{"formula": "BeB₂O₄", "sg": "Cc", "xc": "DFT (r2SCAN)", "compression modulus [GPa]": 250}
{"formula": "InV₃O₈", "sg": "P2₁/m", "xc": "DFT (r2SCAN)", "compression modulus [GPa]": 24}
{"formula": "HfSnO₄", "sg": "P4̄2₁m", "xc": "DFT (r2SCAN)", "compression modulus [GPa]": 217}
{"formula": "Li₂WSe₄", "sg": "I4̄", "xc": "r²SCAN+rVV10", "compression modulus [GPa]": 21}
{"formula": "TiSnSe₄", "sg": "P2/m", "xc": "r²SCAN+rVV10", "compression modulus [GPa]": 34}
{"formula": "Cr2Mn3As3", "sg": "I4/mmm", "xc": "DFT (r2SCAN)", "compression modulus [GPa]": 68}
{"formula": "ceria (CeO₂)", "xc": "revTPSS", "compression modulus [GPa]": 185, "measured": "bulk modulus = 220 GPa (powder, high-pressure synchrotron X-ray diffraction)"}
{"formula": "Nd₄RuAl", "sg": "F4̄3m", "xc": "r²SCAN+rVV10", "compression modulus [GPa]": 60}
{"formula": "Y₂Pd₂Ga", "sg": "Immm", "xc": "DFT (r2SCAN)", "compression modulus [GPa]": 102}
{"formula": "cubic barium stannate", "xc": "PET-MAD, Reuss's bound at 300 K, on a structure that the potential relaxed and DFT didn't", "compression modulus [GPa]": 147, "measured": "bulk modulus = 145.8 GPa (polycrystal, 95% dense, ultrasonic pulse-echo)"}
{"formula": "C₉H₄Cl₃IO", "sg": "P1̄", "xc": "r²SCAN+rVV10", "compression modulus [GPa]": 11}
{"formula": "CaCo3Si7", "sg": "R-3c", "xc": "DFT (r2SCAN)", "compression modulus [GPa]": 153}
{"formula": "Gd2(CN2)NBr", "sg": "Cmmm", "xc": "DFT (r2SCAN)", "compression modulus [GPa]": 88}
{"formula": "aravaipaite (Pb₃AlF₉·H₂O)", "sg": "P1̄", "xc": "DFT (r2SCAN)", "compression modulus [GPa]": 56}
{"formula": "BaCa₂Sn", "sg": "Cmcm", "xc": "AM05", "compression modulus [GPa]": 25}
{"formula": "LaPd₂Al₈", "sg": "C2/m", "xc": "DFT (r2SCAN)", "compression modulus [GPa]": 102}
{"formula": "PtSnS", "sg": "Pca21", "xc": "DFT (r2SCAN)", "compression modulus [GPa]": 126}
{"formula": "Y₂Au₃Ga", "sg": "Pmm2", "xc": "DFT (r2SCAN)", "compression modulus [GPa]": 98}
{"formula": "trigonal dysprosium trihydride", "xc": "DFT (r2SCAN)", "compression modulus [GPa]": 85}
{"formula": "HfIr₆Si₄", "sg": "P6̄m2", "xc": "DFT (r2SCAN)", "compression modulus [GPa]": 276}
{"formula": "Zr₃GaN", "sg": "Cmcm", "xc": "DFT (r2SCAN)", "compression modulus [GPa]": 153}
{"formula": "SrAu3Al2", "sg": "Pnma", "xc": "DFT (r2SCAN)", "compression modulus [GPa]": 83}
{"formula": "Tm₂PdPtSb₂", "sg": "P4̄m2", "case": "1/1 SL", "xc": "MACE-MPA-0 (machine-learned potential)", "compression modulus [GPa]": 102}
{"formula": "CaNb2Rh3", "sg": "P4/mmm", "xc": "DFT (r2SCAN)", "compression modulus [GPa]": 100}